## Ta₆CrMn₅ (space group Cmmm, #65)
r2SCAN results
calculated band gap with SOC: 0.00 eV

## Ca₈Sb₅P (space group I-4, #82)
r2SCAN+rVV10 results
calculated band gap with SOC: 0.00 eV

## HfNb6Sn6 (space group P6/mmm)
r2SCAN results
calculated band gap with SOC: 0.00 eV

## Y₂PtIn (space group P4/mmm, #123)
r2SCAN results
calculated band gap with SOC: 0.00 eV

## Pt₂Te (space group C2/m, #12)
HSE06 results
calculated band gap with SOC: 0.00 eV

## Ti₃WRu₂ (space group P4/mmm, #123)
r2SCAN results
calculated band gap with SOC: 0.00 eV

## CaPd₄SnP₂ (space group P4/mmm, #123)
r2SCAN results
calculated band gap with SOC: 0.00 eV

## PdPt₃Sb₂ (space group C2/m, #12)
HSE06 results
calculated band gap with SOC: 0.00 eV

## NaCl-type lutetium monobismuthide
r2SCAN+rVV10 results
calculated band gap with SOC: 0.00 eV
observed: band gap 0 eV (metallic, no gap)

## Ga34Ge3S35 (space group Cm)
HSE06+D3 results
calculated band gap with SOC: 1.43 eV
D_calc: 4.05 g/cm³
energy relative to competing phases: 56 meV per atom

## AcVGe₃ (space group P6₃/mmc, #194)
r2SCAN results
calculated band gap with SOC: 0.00 eV

## HgZn31O16Se16 (space group C2)
r2SCANh results
calculated band gap with SOC: 1.61 eV
D_calc: 5.88 g/cm³
energy relative to competing phases: 120 meV per atom